Calculations on the SrLaZn10 (0 1 0) surface in Pmmm, #47 (SrZn3 termination above 2 Zn and, on the other side, 2 Zn termination above LaZn3) with r²SCAN yield a surface energy γ̄ (mean of top and bottom surfaces) of 1.12 J m⁻² and an average tensile surface stress (τ_11 + τ_22)/2 of 0.4 N/m. Calculations on CsKCaCl4 in I4mm with r2SCAN+rVV10 yield an ab-plane effective electron mass of 0.46 m₀ and an electron mass parallel to the c-axis of 0.50 m₀. Calculations on K2Se3 in Cmc21 with r2SCAN and r2SCAN+rVV10 yield a static dielectric constant κ of 9. Calculations on Ca6In5Ga in Cmmm, #65 with r²SCAN yield a 450 nm reflectance of 57 %, a 550 nm reflectance of 58 %, a 633 nm reflectance of 70 % and a 650 nm reflectance of 70 %. Calculations on NiO in Fm-3m, #225 (in the ferromagnetic phase) with GGA-PBEsol yield an average volume per atom of 9 A^3/atom. As measured, NiO (Fm-3m) has a volume of 9.08 Å³/atom (diffraction). With r²SCAN, we obtain for BiSc6S3 in P21/m a shear modulus G of 40 GPa and an elastic modulus (E) of 103 GPa. With r2SCAN+rVV10, we obtain for LiSi3As3 in Pnma, #62 a formation energy of -0.2 eV atom⁻¹. Calculations on the NbMn4P2 (1 0 0) surface in P4_2/mnm, #136 (6.7 Å thick layer) with r²SCAN (remark: doubtful) yield a surface energy σ of 0.6 J m⁻². Calculations on Hf3Ti7Ga3Sb3 in P-62m with r²SCAN yield a formation energy of -0.6 eV atom⁻¹. Calculations on Mg4Ag3 in I4/mmm, #139 with r²SCAN yield a shear modulus G of 31 GPa and an elastic modulus (E) of 80 GPa. With r2SCAN+rVV10 with HSE06 band edges, we obtain for an orthorhombic Pt3Ge2(100) contact on SiO2(100) (P4_12_12) (remark: this method failed a lab check: a barrier's change between two metals on one substrate) an n-type SBH of 3.99 eV and a p-type SBH of 3.57 eV. With HSE, we obtain for LiLuOSe in P4/nmm a calculated direct band gap of 3.46 eV and a calculated energy gap including spin-orbit interaction of 3.30 eV. Calculations on MnSc2Se4 in C2/m, #12 with r2SCAN shifted to the HSE06 gap yield a long-wavelength refractive index of 2.83, a high-frequency dielectric constant of 8.04, a n(589 nm) of 3.35, an optical birefringence (λ → ∞) of 0.070, a birefringence value (Δn) at λ = 589 nm of 0.280 and a lowest photon energy with direct absorption coefficient α_dir ≥ 1 μm⁻¹ of 2.01 eV. Calculations on MgZrPt in Pnma, #62 with r²SCAN yield a Zr 4d partial density of states at the Fermi level per eV per Zr atom of 0.86 and a Pt 5d partial density of states at the Fermi level per eV per Pt atom of 0.16. Calculations on TiSnNbO6 in P-31c, #163 with r2SCAN+U yield a real part of the dielectric constant at a wavelength of 633 nm of 2.1 and an imaginary part of the dielectric function at 633 nm of 1.5. With HSE, we obtain for Cs2LiLuBi2 in Ibam, #72 a calculated band gap E_g of 1.4 eV.